Computed values

Crystal  Space group  Case  Method  Result  observed
double perovskite TaAlSr2O6  No. 225  at 8 GPa  hybrid DFT (HSE06)  length of lattice vector a 7.684 angstrom; D_calc 7.015 g cm⁻³; mean nearest-neighbour distance 2.057 angstrom; min. Al–1NN distance 1.883 angstrom; d_max from Al to its first coordination shell 1.883 angstrom; ΔV/V0 -3.829 %  TaAlSr2O6 (double perovskite, Fm-3m) at ambient pressure: a = 7.791 Å
Ta2WMo  P4mm  -  DFT (r2SCAN)  length of lattice vector a 3.202 angstrom; unit-cell parameter c 6.541 angstrom; D_calc 15.88 g cm⁻³; mean nearest-neighbour distance 2.765 angstrom  -
rhombohedral MoTa4  No. 166  -  DFT (r2SCAN)  length of lattice vector a 4.613 angstrom; unit-cell parameter c 14.22 angstrom; D_calc 15.58 g cm⁻³; mean nearest-neighbour distance 2.779 angstrom  -
tetragonal SnGe2Si13  No. 111  -  DFT (r2SCAN)  length of lattice vector a 5.542 angstrom; unit-cell parameter c 11.06 angstrom  -
monoclinic GaI2  No. 12  Ga-site Zn (Zn(Ga)), 1 in 8  rVV10  length of lattice vector a 10.34 angstrom; cell parameter along the b axis 8.623 angstrom; unit-cell parameter c 5.469 angstrom; average distance from the dopant site to its 4 nearest neighbors 2.634 angstrom; lattice volume change on a per-atom basis -0.863 %  -
tetragonal Pd9Fe2Mg  No. 139  -  DFT (r2SCAN)  length of lattice vector a 5.499 angstrom; unit-cell parameter c 23.21 angstrom; D_calc 10.35 g cm⁻³; mean nearest-neighbour distance 2.717 angstrom  -
cubic GaTiCo2  No. 225  -  vdW-DF2  length of lattice vector a 5.958 angstrom  a = 5.848 Å (L2_1)
FePb2C6N6  P-3  -  r²SCAN+rVV10  length of lattice vector a 7.121 angstrom; unit-cell parameter c 5.270 angstrom; D_calc 4.495 g cm⁻³; mean nearest-neighbour distance 1.386 angstrom  a = 7.135, c = 5.453 Å (Rietveld refinement of X-ray and neutron powder diffraction)